DFT results

## Cs₃TlW₂S₈ (space group Pc, No. 7)
r2SCAN+rVV10 results
bulk modulus B: 17 GPa

## TbPtSn (space group Pnma)
r2SCAN meta-GGA results
bulk modulus B: 119 GPa

## AgAsP₂Se₆ (space group R3̄, No. 148)
r2SCAN+rVV10 results
bulk modulus B: 26 GPa

## TiAu₄ (space group I4/mmm, No. 139)
r2SCAN meta-GGA results
remark: doubtful: it relaxed to a cell whose proportions differ from the given one's by over 8%
bulk modulus B: 130 GPa

## Ca₂H₃Cl (space group P3̄m1, No. 164)
DFT (PBEsol) results
bulk modulus B: 49 GPa

## Cd4ZnTe5 (space group I-4m2)
LC-ωPBE results
bulk modulus B: 51 GPa

## Ba2Pd3ZnGe4 (space group P-4m2)
r2SCAN meta-GGA results
bulk modulus B: 78 GPa

## Ag₆ZnGa₈ (space group R3̄, No. 148)
r2SCAN meta-GGA results
bulk modulus B: 73 GPa

## Ca₄AsPO (space group I4mm, No. 107)
r2SCAN meta-GGA results
bulk modulus B: 63 GPa

## c-indium oxide
BEEF-vdW results
bulk modulus B: 138 GPa
measured: bulk modulus 184 GPa (powder, synchrotron XRD in diamond anvil cell at room temperature)

## La₂ZnAl₇ (space group P4mm, No. 99)
r2SCAN meta-GGA results
bulk modulus B: 75 GPa

## La₄PtAsTe₂ (space group P2/m, No. 10)
r2SCAN+rVV10 results
bulk modulus B: 62 GPa